First-principles data

formula; symmetry; system; observed; theory; result
AlGd2Ge2; C2/c; -; -; r2SCAN meta-GGA; "occupation n_5d per Gd atom 2.2; mean energy of the filled gadolinium 5d states measured from the Fermi level -2.32 eV; occupation n_4f per Gd atom 7.0; mean energy of the filled gadolinium 4f states measured from the Fermi level -5.39 eV; occupation n_3p per Al atom 2.0; mean energy of the filled aluminum 3p states measured from the Fermi level -3.72 eV"
Bi2RbBr7; P-1; -; -; r2SCAN+rVV10; "average atomic basin volume of rubidium from Bader analysis 31.2 Å³; average atomic basin volume of bismuth from Bader analysis 22.7 Å³; average atomic basin volume of bromine from Bader analysis 38.9 Å³"
Re3CsO6F10; P-1; -; -; an independent-particle absorption spectrum (r2SCAN, shifted to HSE06's gap); "calculated absorption onset relative to the band gap 0.29 eV; birefringence at 589 nm 0.196; refractive index at 589 nm 1.74"
C24H12Cl4N4O2S8; P-1; at 0.5 GPa; C24H12Cl4N4O2S8 (P-1) at ambient pressure: volume 13.26 Å³/atom (293 K, diffraction); rVV10; V/N 12.4 Å3/atom
C9H11ClCuN6; Pmn21; (100) surface, ending in H over H and N, from the bulk band edges; -; r2SCAN+rVV10; surface ionization energy 5.19 eV
Heusler SnMnRh2; -; -; -; r2SCAN meta-GGA; ΔHf -0.59 eV atom⁻¹
Sr2LaPd; Cmcm; -; -; r2SCAN meta-GGA; "ωp 2.00 eV; Fermi-surface rms average of vF 2.75 ×10⁵ m/s; ωp,min 1.94 eV; plasma frequency along the direction where it is highest 2.10 eV; ρ0λ along the best axis 31.5 ×10⁻¹⁶ Ω m²"
ordered Sn0.4Ge0.6; I41; Sn_Ge^0 (next to 3 Ge and 1 Sn), 30-atom cell, Sn-rich; -; r2SCAN meta-GGA; E_f 0.12 eV